At the r²SCAN+rVV10 level, the (0001) surface of GeAs2Se4 in R-3m (ending in Se over As, from the bulk band edges) shows a surface ionization energy of 5.14 eV.
At the r²SCAN+rVV10 level, 1T-PtS2 in P-3m1 shows a compliances at 0 K (S11 + S12) of 4.72 1/TPa, a compliances at 0 K (S13) of -5.47 1/TPa and a compliances at 0 K (S33) of 56.6 1/TPa.
According to r²SCAN+rVV10, Ba2 S2 Se2 Si1 in P2_1/m has a field gradient Vzz (Si) of -0.53 ×10²¹ V/m², a field gradient's asymmetry (Si) of 0.48, a field gradient Vzz (Se) of 22.8 ×10²¹ V/m² and a field gradient's asymmetry (Se) of 0.13.
At the LDA level, B2 Fe2 In1 in Cmmm (remark: not the ground state) shows a density of states within about 0.2 eV of the Fermi level of 0.721 states/eV per atom, a spin polarisation near the Fermi level of -19.22 % and a largest spin moment on one atom of 0.899 μB.
At the r²SCAN+rVV10 shifted to the HSE06 gap level, Be2 Cl8 K1 Sc1 in R-3 shows a refractive index at 589 nm (across c) of 1.80 and a refractive index at 589 nm (along c) of 1.81.
According to HSE06, C16H12ClFN2 in P-1 has a calculated band gap of 2.66 eV.
According to HSE06, Ge1 Ir1 V1 in F-43m has an electronic permittivity of 20.9, a refractive index of 4.57, a birefringence of 0.000, a reflectance below the gap of 0.411 and an electronic polarisability of 10.1 Å³ per formula unit.
At the r²SCAN with HSE06 band edges level, a Pt self-interstitial (Pt_i) in H6 Na2 Pt1 in Fm-3m (at the chemical potentials of the host's decomposition phases) shows a formation energy with Fermi level at valence band top (charge +4) of -2.54 eV, a formation energy with Fermi level at valence band top (charge +3) of -3.54 eV, a formation energy with Fermi level at valence band top (charge +2) of -2.87 eV, a formation energy with Fermi level at valence band top (charge +1) of -0.90 eV, a formation energy with Fermi level at valence band top (charge 0) of 1.74 eV and a formation energy with Fermi level at valence band top (charge -1) of 5.73 eV.
According to r²SCAN+U, Ni1 O4 Rh1 Zn1 in Imma has a volume of 10.6 Å³/atom.
At the r²SCAN+rVV10 level, amorphous Si-H-C (18 at.% H and 6 at.% C, balance Si, ρ = 2.363 g/cm³) (remark: a learned potential made the glass) shows a Young's modulus of 110 GPa, a mean coordination of 4.02, a mean bond length of 2.291 Å, a formation energy of 0.218 eV/atom and a pressure of 4.3 GPa.
According to r²SCAN+U, Mn1 O4 Sn1 in Cmmm (absolute temperature 600 K) has a median speed (heat carriers along the best direction) of 3.6 km/s and a median lifetime (heat carriers along the best direction) of 4.0 ps.
At the r²SCAN+rVV10 level, C10H6F3LiN6 in P-1 shows a mean Bader basin volume (Li) of 3.2 Å³, a mean Bader basin volume (C) of 8.8 Å³, a mean Bader basin volume (N) of 20.4 Å³, a mean Bader basin volume (H) of 6.3 Å³ and a mean Bader basin volume (F) of 15.3 Å³.
According to r²SCAN+rVV10 with HSE06 band edges, antisite Te on the O sublattice (Te_O) in Li1 O2 Rb5 Te1 in P4/mmm has a transition level below conduction band (+1/0) of 1.35 eV.
At the r2SCAN level, Ge6 Mn6 Y1 in P6/mmm shows a largest spin moment within a sphere of 2.46 μB and a best other order less best altermagnet of -172 meV per magnetic atom. Experiment gives it an ordered moment of 1.98 μB (for Mn, 2 K, neutron diffraction).
According to r²SCAN+rVV10 with HSE06 band edges, a Cu2ZnGeSe4(001)/GaAs(110) heterostructure, coincidence cell 2 has a valence offset (film less substrate) of 0.0283 eV and a conduction offset (film less substrate) of -0.482 eV.
According to r²SCAN+rVV10, the AlN(10-10)/CsAgO(101) interface, coincidence cell 3 has a work of separation of 1.20 J/m², a shortest distance across of 1.73 Å and an interface dipole of 2.57 eV.
According to r2SCAN, LaZnSn in P-6m2 has a states at the Fermi level per eV per atom of its element (La 5d) of 1.25, a states at the Fermi level per eV per atom of its element (La 4f) of 0.064, a states at the Fermi level per eV per atom of its element (Zn 3d) of 0.011, a states at the Fermi level per eV per atom of its element (Sn 5s) of 0.006 and a states at the Fermi level per eV per atom of its element (Sn 5p) of 0.11.
According to r2SCAN, Ba2 O4 Si1 in P2_1/m has a bulk over shear modulus of 2.08, a longitudinal sound speed of 3.62 km/s, a transverse sound speed of 1.96 km/s, a mean sound speed of 2.19 km/s, a Debye temperature of 250 K and a minimum lattice thermal conductivity of 0.62 W/(m K).
At the r²SCAN+rVV10 level, C12H16CaN12O16Rb2 in C2/m shows an elastic constant (C11) of 46.2 GPa, an elastic constant (C12) of 29.9 GPa, an elastic constant (C13) of 25.9 GPa, an elastic constant (C22) of 92.5 GPa, an elastic constant (C23) of 21.1 GPa and an elastic constant (C33) of 32.4 GPa.
At the MS2 level, Ba1 S2 Sn1 in P2_1/c shows a lattice constant a of 6.112 Å, a lattice constant b of 12.331 Å, a lattice constant c of 6.288 Å and a cell angle β of 95.39 degrees. Experimentally, Ba1 S2 Sn1 (P21/c) has a = 6.092, b = 12.162, c = 6.246 Å (monoclinic, P21/c setting, powder XRD, on the paper's own axes).
At the r2SCAN level, CuAl3As2Se2 in P-4m2 shows a bulk modulus of 74 GPa.
According to r2SCAN, Ir1 K3 O6 Sr2 in C2/m has a nearest neighbours (Ir–O) of 1.96 Å, a nearest neighbours (Sr–O) of 2.47 Å and a nearest neighbours (K–O) of 2.65 Å.
According to r2SCAN, Hf3 Pt2 Si3 in Cmcm has a permittivity at 633 nm (ε1) of 6.6 and a permittivity at 633 nm (ε2) of 19.
At the HSE06 level, an In vacancy defect (Vac_In) in a-O-In (40 at.% In, balance O) (mean value for the sites sampled) (remark: this method missed its lab check; a learned potential made the glass; only 1 of 6 sites gave a value) shows a vertical level above valence band (charge -2 to -1) of 0.43 eV and a vertical level below conduction band (charge -2 to -1) of 1.77 eV.